Computed values

According to r2SCAN meta-GGA, Ba₂YBiO₆ (barium yttrium bismuth oxide) (C2/m, No. 12) has an isochoric heat capacity C_V at T = 50 K of 56 J/(mol K), an isochoric heat capacity C_V at T = 100 K of 118 J/(mol K), an isochoric heat capacity C_V at T = 200 K of 182 J/(mol K), an isochoric heat capacity C_V at T = 298 K of 211 J/(mol K), an isochoric heat capacity C_V at T = 600 K of 238 J/(mol K) and an isochoric heat capacity C_V at T = 1000 K of 245 J/(mol K).
At the PBEsol+DMFT level, the (11-20) surface of PtNi2Cu3 (P-6m2) (5.2 Å film) shows an electronic heat capacity coefficient of 34.962 mJ/(mol K²).
According to a learned potential, harmonic, at constant volume, without any electrons' part, on a structure that the potential relaxed and DFT didn't, CaMgAl4C4 (P2/m) (element: Mg) has a MLIP harmonic C_V(298 K) of 176 J/(mol K).
According to PBEsol+DMFT, a (100)-oriented surface of Pt₄Ni₃Ga intermetallic (I4/mmm, No. 139) (3.8 Å film) has an electronic heat capacity coefficient of 103.12 mJ/(mol K²).
According to r2SCAN meta-GGA, SrGaGe (strontium gallium germanide) (P6₃/mmc, No. 194) has a vibrational contribution to the entropy at 50 K of 15.6 J/(mol K), a vibrational contribution to the entropy at 100 K of 45.6 J/(mol K), a vibrational contribution to the entropy at 200 K of 89.1 J/(mol K), a vibrational contribution to the entropy at 298 K of 117.3 J/(mol K), a vibrational contribution to the entropy at 600 K of 168.6 J/(mol K) and a vibrational contribution to the entropy at 1000 K of 206.7 J/(mol K).
At the r2SCAN meta-GGA level, Hf₅O₂ (hafnium oxide) (C2/c, No. 15) shows an energy above the convex hull of 24 meV atom⁻¹, an E_coh per atom of 7.00 eV per atom, an electronic density of states at the Fermi level N(E_F) of 0.26 per eV per atom, a γ_band of 4.27 mJ/(mol K²), a ρ of 13.42 g/cc and a formation energy per atom including spin-orbit coupling of -1.639 eV per atom.
According to PBEsol+DMFT, vanadium(II) oxide (VO) (P4/nmm, No. 129) has an electronic heat capacity coefficient of 5.844 mJ/(mol K²).
At the r2SCAN meta-GGA level, BaCuGe₃ (barium copper germanide) (I4mm, No. 107) shows an energy above the convex hull of 35 meV atom⁻¹, an E_coh per atom of 3.88 eV per atom, an electronic density of states at the Fermi level N(E_F) of 0.19 per eV per atom, a γ_band of 2.20 mJ/(mol K²) and a ρ of 6.56 g/cc.
According to harmonic phonons (r²SCAN+U, with PBEsol+U's Born charges), Li₃MoO₄ (lithium molybdenum oxide) (Pc, No. 7) has a r2SCAN+U top-to-bottom frequency ratio of the first phonon gap (1 if gapless) of 1.08, a zero-point energy (r2SCAN+U) of 69.8 meV atom⁻¹, a vibrational entropy at 298 K (r2SCAN+U) of 134.4 J/(mol K), a phonon heat capacity at 298 K in the harmonic approximation (r2SCAN+U) of 150.4 J/(mol K) and a volumetric specific heat at 298 K from r2SCAN+U harmonic phonons of 3.40 MJ/(m³·K).
According to r2SCAN meta-GGA, Zr₂S (zirconium sulfide) (P6₃/mmc, No. 194) has an entropy S at T = 298.15 K of 87.84 J/(mol K).
At the r2SCAN meta-GGA level, Nb₄SnC₂As (P6̄m2, No. 187) shows an energy above the convex hull of 5 meV atom⁻¹, an E_coh per atom of 6.51 eV per atom, an electronic density of states at the Fermi level N(E_F) of 0.46 per eV per atom, a γ_band of 8.72 mJ/(mol K²), a ρ of 8.07 g/cc and a formation energy per atom including spin-orbit coupling of -0.622 eV per atom.
At the PBEsol+DMFT level, Ti₂Ru₃Ni₂Al₃ intermetallic (P4mm, No. 99) shows an electronic heat capacity coefficient of 8.21 mJ/(mol K²).
At the r2SCAN meta-GGA level, TbCuIn (P-62m) shows an energy above the convex hull of 0.0 meV atom⁻¹, an electronic density of states at the Fermi level N(E_F) of 0.37 per eV per atom, a γ_band of 2.64 mJ/(mol K²) and a ρ of 8.92 g/cc.
At the PBEsol+DMFT level, ScNbMnFe (P-43m) shows an electronic heat capacity coefficient of 16.772 mJ/(mol K²).
At the r2SCAN meta-GGA level, Ni5Pd (Cmmm) shows an energy above the convex hull of 33 meV atom⁻¹, an E_coh per atom of 4.53 eV per atom, an electronic density of states at the Fermi level N(E_F) of 1.23 per eV per atom, a γ_band of 17.46 mJ/(mol K²) and a ρ of 9.77 g/cc.
According to r2SCAN meta-GGA, YPtIn intermetallic (P6̄2m, No. 189) has a superconducting gap Δ of 0.42 meV, a spread in the pairing gap Δ of 37 %, a London penetration length of 64 nm, a coherence length of 120 nm, a renormalized Sommerfeld coefficient γ_0(1 + λ_ep) of 10 mJ/(K² mol of formula units) and a spin-summed Fermi-level DOS of 0.89 per eV per atom. Experimentally, YPtIn (P-62m) has a Sommerfeld coefficient of 6.69 mJ/(mol K²) (roughly, on a single crystal).